Simulation summary

According to r²SCAN, a randomly substituted solid solution of MgAlRhO4 (Fd-3m, cubic) has a volume of 10.3 Å³/atom.
At the r²SCAN level, Pd3Cu2Zn4 (C2/m, monoclinic) shows a volume of 13.5 Å³/atom.
At the r²SCAN level, V4SbS8 (F-43m, cubic) shows a volume of 19.8 Å³/atom.
In experiments on Zn4Si2O7(OH)2·H2O (Imm2), the volume is 11.48 Å³/atom (diffraction). According to rev-vdW-DF2, hemimorphite (Zn4Si2O7(OH)2·H2O) has a volume of 11.7 Å³/atom.